Simulation summary

Task: estimate the r²SCAN result for K2CO3 (P2_1/c).
Answer: isochoric heat capacity CV at T = 50 K 35.4 J/(mol K), isochoric heat capacity CV at T = 100 K 72.0 J/(mol K), isochoric heat capacity CV at T = 200 K 94.8 J/(mol K), isochoric heat capacity CV at T = 298 K 107.4 J/(mol K), isochoric heat capacity CV at T = 600 K 129.6 J/(mol K) and isochoric heat capacity CV at T = 1000 K 140.4 J/(mol K)
Measurements on it find a heat capacity of 114.4 J/(mol K) (298.15 K, evaluated compilation).

Task: estimate the r²SCAN result for RhPd3Zn4 (Pmmm).
Answer: E_above_hull 0.0 meV per atom, cohesive energy per atom 3.54 eV/atom, density of states at the Fermi level 0.17 per eV per atom, γ_band 3.20 mJ/(mol K²) and density ρ 10.35 g/cm^3

Task: estimate the r²SCAN result for SrSc(BO3)2 (R-3).
Answer: isochoric heat capacity CV at T = 50 K 35 J/(mol K), isochoric heat capacity CV at T = 100 K 83 J/(mol K), isochoric heat capacity CV at T = 200 K 141 J/(mol K), isochoric heat capacity CV at T = 298 K 172 J/(mol K), isochoric heat capacity CV at T = 600 K 218 J/(mol K) and isochoric heat capacity CV at T = 1000 K 236 J/(mol K)

Task: estimate the PBEsol+DMFT result for Ti8Mo2NiPt (I4/mmm) (ε_biax = -0.75% in the (100) plane).
Answer: linear specific heat coefficient γ 40.96 mJ/(mol K²)